Computed values

GeS2 (germanium disulfide) (space group I-42d, #122) by r2SCAN -> V(300 K) 24.52 A^3/atom, density at 300 K 3.09 g/cm^3, static bulk modulus 22 GPa, bulk modulus of elasticity at 0 K 22 GPa, bulk modulus of elasticity at 300 K 21 GPa, Cp(300 K) 66.0 J/(mol K); vs measured: volume = 22.88 Å³/atom (diffraction); GeS2 (amorphous): bulk modulus = 13.5 GPa; GeS2 (orthorhombic, Fdd2): density = 3.01 g/cm³ (298 K); GeS2 (phase not stated): heat capacity = 15.702 cal/(mol K) (298 K)
Al5P3As2 (space group I-4m2) by PBEsol -> wavenumber of the lowest-lying optical phonon at the Brillouin zone centre (negative if imaginary) 76.71 cm^-1, mean electronic dielectric constant ε∞ 8.794, coefficient of linear expansion at 300 K averaged over the three principal axes 2.673 ppm/K, thermodynamic Grüneisen parameter γth at 300 K 0.393, Cp at 300 K 212.5 J/(mol K), entropy at 298.15 K 245.6 J/(mol K)
Sc2HI3 (space group C2/m, #12) by r2SCAN+rVV10 -> energy above the convex hull 36 meV/atom, cohesive energy per atom 3.66 eV per atom, electronic DOS g(EF) 0.21 per eV per atom, bare linear specific-heat coefficient γb 2.94 mJ/(mol K²), theoretical density 4.56 g/cm^3, DFT+SOC formation energy -1.126 eV per atom
Ba6Y3Cu9O20 (space group Pmmm, #47) by r2SCAN -> energy above the convex hull 5 meV/atom, cohesive energy per atom 5.15 eV per atom, electronic DOS g(EF) 0.27 per eV per atom, bare linear specific-heat coefficient γb 24.3 mJ/(mol K²), theoretical density 6.33 g/cm^3
ZrVGe (space group I4/mmm) by PBEsol+DMFT -> linear specific heat coefficient γ 5.100 mJ/(mol K²)
Ba4AlP4 (space group P42/nmc, #137) by r2SCAN+rVV10 -> energy above the convex hull 94 meV/atom, cohesive energy per atom 4.14 eV per atom, electronic DOS g(EF) 0.78 per eV per atom, bare linear specific-heat coefficient γb 16.65 mJ/(mol K²), theoretical density 4.12 g/cm^3
Ta5Nb2Ni6 (space group R-3m, #166) by r2SCAN -> energy above the convex hull 0.0 meV/atom, cohesive energy per atom 6.46 eV per atom, electronic DOS g(EF) 1.04 per eV per atom, bare linear specific-heat coefficient γb 31.9 mJ/(mol K²), theoretical density 12.92 g/cm^3, DFT+SOC formation energy -0.266 eV per atom
Y6FeGa2 (space group P-62m) by r2SCAN -> energy above the convex hull 72 meV/atom, cohesive energy per atom 4.19 eV per atom, electronic DOS g(EF) 0.78 per eV per atom, bare linear specific-heat coefficient γb 16.56 mJ/(mol K²), theoretical density 5.18 g/cm^3
Sc2AsTe (space group P63/mmc) by r2SCAN -> isochoric heat capacity CV at T = 50 K 25.6 J/(mol K), isochoric heat capacity CV at T = 100 K 62.0 J/(mol K), isochoric heat capacity CV at T = 200 K 87.2 J/(mol K), isochoric heat capacity CV at T = 298 K 94.0 J/(mol K), isochoric heat capacity CV at T = 600 K 98.4 J/(mol K), isochoric heat capacity CV at T = 1000 K 99.2 J/(mol K)
TaFeNiAl (space group F-43m, #216) by r2SCAN -> energy above the convex hull 28 meV/atom, cohesive energy per atom 5.58 eV per atom, electronic DOS g(EF) 0.20 per eV per atom, bare linear specific-heat coefficient γb 1.88 mJ/(mol K²), theoretical density 10.17 g/cm^3, DFT+SOC formation energy -0.368 eV per atom
Ba7IrAu3 (space group Cm) by r2SCAN -> energy above the convex hull 59 meV/atom, cohesive energy per atom 3.35 eV per atom, electronic DOS g(EF) 0.60 per eV per atom, bare linear specific-heat coefficient γb 15.4 mJ/(mol K²), theoretical density 6.56 g/cm^3, DFT+SOC formation energy -0.461 eV per atom
SrVO3 (space group P21/m, #11) by r2SCAN+U -> 50 K vibrational entropy 7.5 J/(mol K), 100 K vibrational entropy 28.0 J/(mol K), 200 K vibrational entropy 70.5 J/(mol K), 298 K vibrational entropy 105.5 J/(mol K), 600 K vibrational entropy 181.0 J/(mol K), 1000 K vibrational entropy 241.5 J/(mol K)